Calculations on Au9Pd3Ba (C2/m) with r2SCAN yield a V_zz(Ba) of 1.40 ×10²¹ V/m², an EFG asymmetry parameter η at the Ba site of 0.72, an unsigned quadrupole coupling constant (QCC) of Ba of 8.01 MHz and a highest Ba NQR frequency of 4.33 MHz.
Calculations on chalcopyrite BeGeAs2 with perturbation theory (r²SCAN) yield a high-frequency dielectric constant used as input to AMSET of 11.2.
Calculations on rhenium dioxytrifluoride (ReO2F3) (P2_1/c) with r²SCAN+rVV10 yield an average Bader volume of Re of 9.0 Å3, an average Bader volume of O of 14.8 Å3 and an average Bader volume of F of 13.4 Å3.
As measured, GaAs (zincblende, F-43m) has a band gap of 1.42 eV (297 K, earlier measurement quoted from literature). Calculations on gallium monoarsenide (GaAs) (P4_2/mnm) with PBEsol yield a computed bandgap of 0.48 eV.
Calculations on SnMgSr (P-62m) with r2SCAN yield a Sr 4d PDOS at E_F (states/eV/Sr atom) of 0.012, a Sn 5s PDOS at E_F (states/eV/Sn atom) of 0.001 and a Sn 5p PDOS at E_F (states/eV/Sn atom) of 0.027.
With r2SCAN, we obtain for a nearest-neighbor P_Si–P_C pair in 4H-carborundum (P6_3mc) a ΔE relative to the closest pair (lowest found, q = +2, d = 3.61 Å) of 0.06 eV.
With r2SCAN, we obtain for SrCrNpO6 (P-31c) an abs(m_spin) on Cr (SOC) of 1.57 μB, an abs(m_spin) on Np (SOC) of 1.00 μB and a net spin moment with SOC of 2.93 μB per formula unit.
Calculations on InAgAu2Co (P3m1) with HSE06 yield a formation energy from the elements of -0.03 eV per atom.
Calculations on C4H2N3O4Rb (P21/c) with r²SCAN+rVV10 yield a vibrational free energy at 50 K of 151 meV/atom, a vibrational free energy at 100 K of 149 meV/atom, a vibrational free energy at 200 K of 140 meV/atom, a vibrational free energy at 298 K of 127 meV/atom, a vibrational free energy at 600 K of 63 meV/atom and a vibrational free energy at 1000 K of -65 meV/atom.
As measured, CuI (F-43m) has an electron mass of 0.33 m_e (from emission band temperature shift, exciton-electron collision emission). As measured, CuI (γ, zincblende, F-43m) has an electron mass of 0.3 m_e. With r²SCAN+rVV10, we obtain for beta-copper monoiodide (P6_3mc) an electron effective mass in the ab plane of 0.20 m_0 and an electron effective mass along [001] of 0.17 m_0.
Calculations on Hf2C (Fd-3m) with PBEsol+SOC yield a SC transition temperature (mu star = 0.10) of 0.00 K and a SC transition temperature (mu star = 0.16) of 0.00 K.
With HSE06, we obtain for CoNi3Sn2 (P-3m1) (-2.4% biaxial strain in the (0001) plane) a computed bandgap of 0.00 eV.
With r2SCAN, we obtain for Pt3Au2Cu (P-3m1) (-1% uniaxial strain along [1-100]) (remark: without LO-TO splitting) a top zone-centre optical mode of 240 cm⁻¹.
Calculations on the Al_Mg defect in ZnMg2O3 (P-3m1) (under the most favorable growth conditions for the defect) with r²SCAN with HSE06 band edges yield a defect formation energy ΔH_D,q (q = +1, E_F = E_V) of -2.55 eV and a defect formation energy ΔH_D,q (q = 0, E_F = E_V) of 2.39 eV.
Calculations on TaCuBaSe4 (P2_1/m) with r²SCAN+rVV10 shifted to the HSE06 gap yield a static index of refraction (electronic only) of 2.63, a high-frequency dielectric constant of 6.90, a n(589 nm) of 2.99, a long-wavelength refractive-index anisotropy of 0.181, an optical anisotropy Δn (589 nm) of 0.252 and a photon energy hν at the 1 per micron onset of direct absorption of 2.26 eV.
With r2SCAN, we obtain for V7Si (I4/mmm) a median phonon energy weighted by contribution to the resistivity at 77 K of 18 meV.
With r²SCAN+rVV10, we obtain for C26H27NO4 (P1) a computed E_g (direct) of 3.61 eV.
With r²SCAN+rVV10, we obtain for Pd(001) on Ga2O3(100) (β-gallia structure) an interfacial separation of 2.26 Å.
With PET-OMat-S+D3(BJ) (machine-learned potential), we obtain for Zn7S2Se2Te3 (R3m) a mean atomic volume of 24.0 A^3/atom.
Measurements on IrSb3 (Im-3) find a longitudinal speed of sound of 4675 m/s (skutterudite, 298 K, ultrasonic), a transverse speed of sound of 2717 m/s, or 2.717 km/s (skutterudite, 298 K, ultrasonic) and a Debye temperature of 303 K (skutterudite). Calculations on iridium triantimonide (IrSb3) (Im-3) with r²SCAN+D4 yield a sound velocity, longitudinal of 4.72 km/s, a shear-wave speed of 2.75 km/s and a characteristic Debye temperature Θ of 310 K.
Calculations on Ir2Ni15Sc2 (R-3m) with r2SCAN yield a magnetisation μ_0M of 0.48 T and a spin polarization P at the Fermi energy of -58 %.
With Boltzmann equation in the hybrid HSE06+D3, we obtain for Al2TeS4 (I4/m) (temperature: 300) an average κ_L at 300 K (HSE06, BTE) of 7.15 W/m·K, a lowest directional lattice thermal conductivity at 300 K from the Boltzmann transport equation with HSE06 of 6.19 W/m·K, an anisotropy factor κ_lat(max)/κ_lat(min) at T = 300 K from the BTE with the HSE06 hybrid functional of 1.46, a mode-averaged relative phonon linewidth ⟨Γ/ω⟩ (HSE06 + BTE, 300 K) of 1.63 % and a proportion of lattice thermal conductivity due to interband phonon tunnelling at 300 K (Boltzmann transport, HSE06) of 1.83 %.
Experimentally, SiO2 (amorphous, fused silica) has a refractive index of 1.484 (at 313.2 nm). Experimentally, SiO2 (α-quartz, P3121) has an electronic permittivity of 2.4. Calculations on silicon(IV) oxide (SiO2) (Ia-3d) with r²SCAN shifted to the HSE06 gap yield a static index of refraction (electronic only) of 1.46, a high-frequency dielectric constant of 2.14, a n(589 nm) of 1.47, a constringence of 91, a photon energy hν at the 1 per micron onset of direct absorption of 9.15 eV and a computed onset energy in excess of the band gap E_g of 1.56 eV.
Calculations on the (121) surface of MgZnSiO4 (Pnma) with r2SCAN yield a specific surface energy of 1.33 J/m^2.